DFT results

crystal & symmetry & case & theory & result & measured \\
\hline
Mg$_3$S$_2$ & R32 & - & PET-OMat-S (machine-learned potential) & lowest zone-center optical phonon frequency (negative if imaginary) 46.13 1/cm & - \\
Hf2Pd & I4/mmm & +1% biaxial strain in the (001) plane, other dimensions held & PBEsol & lowest zone-center optical phonon frequency (negative if imaginary) 110.7 1/cm; phonon-limited basal-plane resistivity at 300 K 15.77 micro-ohm cm; c-axis electron-phonon resistivity at 300 K 18.03 micro-ohm cm; λ$_e$-ph 0.333; electron mean free path at 300 K 8.405 nm & - \\
hcp yttrium & - & under biaxial strain of +1.5% in the (0001) plane, other dimensions fixed & PBEsol & lowest zone-center optical phonon frequency (negative if imaginary) 91.59 1/cm; phonon-limited basal-plane resistivity at 300 K 67.50 micro-ohm cm; c-axis electron-phonon resistivity at 300 K 28.91 micro-ohm cm; λ$_e$-ph 0.594; electron mean free path at 300 K 2.424 nm & unstrained Y (P63/mmc): resistivity 72.5 μΩ cm (in the basal plane, 295 K, handbook value), resistivity 35.5 μΩ cm (along c, 295 K, handbook value); unstrained Y (α, P63/mmc): electron–phonon coupling constant 0.3 \\
Lu (lutetium) & P6$_3$/mmc & under biaxial strain of +3% in the (0001) plane, other dimensions fixed & MACE-MPA-0 (machine-learned potential) & lowest zone-center optical phonon frequency (negative if imaginary) 56.56 1/cm & - \\
hexagonal gallium nitride & - & biaxial ε$_∥$ = +0.75%, (0001) plane & PET-OMat-S (machine-learned potential) & lowest zone-center optical phonon frequency (negative if imaginary) 148.8 1/cm & - \\
AgNi & P$\bar{3}$m1 & - & PET-OMat-S (machine-learned potential) & lowest zone-center optical phonon frequency (negative if imaginary) 48.92 1/cm & - \\
Pb2STe & P3m1 & - & PET-OMat-S (machine-learned potential) & lowest zone-center optical phonon frequency (negative if imaginary) 32.15 1/cm & - \\
CrB-type NbB & Cmcm & +1% uniaxial strain along [010], other dimensions held & SevenNet-0 (machine-learned potential) & lowest zone-center optical phonon frequency (negative if imaginary) 127.5 1/cm & - \\
NiPb$_2$ & Pnnm & - & PBE & lowest zone-center optical phonon frequency (negative if imaginary) 30.63 1/cm & - \\
TiMo & Cmme & - & PBEsol & lowest zone-center optical phonon frequency (negative if imaginary) 76.64 1/cm & - \\
NiRuAl$_2$ & P4/mmm & - & PBE & lowest zone-center optical phonon frequency (negative if imaginary) 158.1 1/cm & - \\
InPd & P$\bar{6}$m2 & keeping the LiPd lattice & PBEsol & lowest zone-center optical phonon frequency (negative if imaginary) 150.5 1/cm; phonon-limited basal-plane resistivity at 300 K 3.788 micro-ohm cm; c-axis electron-phonon resistivity at 300 K 1.725 micro-ohm cm; λ$_e$-ph 0.136; electron mean free path at 300 K 41.78 nm & - \\